rMS-RPBEl run on cubic BaNbO₃, at 10 GPa finished: volume per atom = 13.3 Å3/atom [measured: BaNbO3 (Pm-3m) at ambient pressure: volume = 13.18 Å³/atom (diffraction)]
rigid-ion Morse (force field) run on BaSrZr₂O₆ [P4/mmm, No. 123] finished: volume per atom = 14.6 Å3/atom
PET-OMAD-S (machine-learned potential) run on Ge5Si10C [P3m1], +2% biaxial strain in the (0001) plane finished: volume per atom = 20.2 Å3/atom
LDA run on W₂Ti₂CuAl₃ [P4mm, No. 99] finished: volume per atom = 14.6 Å3/atom
PBEsol run on Ag₂SbGaSe₄ [Aem2, No. 39] finished: volume per atom = 27.1 Å3/atom
r2SCAN run on Ba₆NiZn [P3̄1c, No. 163] finished: volume per atom = 52.3 Å3/atom
r2SCAN run on Cu2HfTe2Se [C2/m] finished: volume per atom = 23.9 Å3/atom
r2SCAN+rVV10 run on Cs₂TiPo₃ [Cmcm, No. 63] finished: volume per atom = 44.3 Å3/atom
r2SCAN+rVV10 run on LiTlSm₂S₄ [Cmcm, No. 63] finished: volume per atom = 24.4 Å3/atom
HISS run on Mn₃InC [Pm3̄m, No. 221] finished: volume per atom = 15.4 Å3/atom
PBEsol run on RbBiSTe [R3m, No. 160] finished: volume per atom = 32.6 Å3/atom
r2SCAN run on B2 FeRh [Pm-3m] finished: volume per atom = 13.4 Å3/atom [measured: volume = 13.41 Å³/atom (diffraction)]